Simulation summary

r²SCAN run on GdHfSn (space group Pnma) finished: net magnetization = 2.89 Bohr magnetons per atom
optB88-vdW run on AuCu3-type LuPt3 finished: computed VBM–CBM gap = 0.00 eV
PBEsol run on AlB2-type magnesium diboride (space group P6/mmm), uniaxial strain ∥ [11-20]: -1.5% finished: average DOS within approximately ±0.2 eV of the Fermi level = 0.229 states/eV per atom, Fermi velocity averaged over the Fermi surface = 8.564 10⁵ m/s, free-carrier plasma energy averaged over all directions = 7.156 eV, ρ × λ (directional average) = 8.862 10⁻¹⁶ Ω m², E_strained − E_unstrained = 2.698 meV per atom, longitudinal stress in uniaxial tension (+) or compression (−) = -6.296 GPa; vs experiment: MgB2 (P6/mmm): plasma energy = 6.3 eV (roughly, along c, from the spectral weight below 1.7 eV, at room temperature, by ellipsometry and reflectivity, on a single crystal)
PBEsol run on ordered Ga0.5Al0.5N (space group R-3m) finished: average volume per atom = 8.9 A^3/atom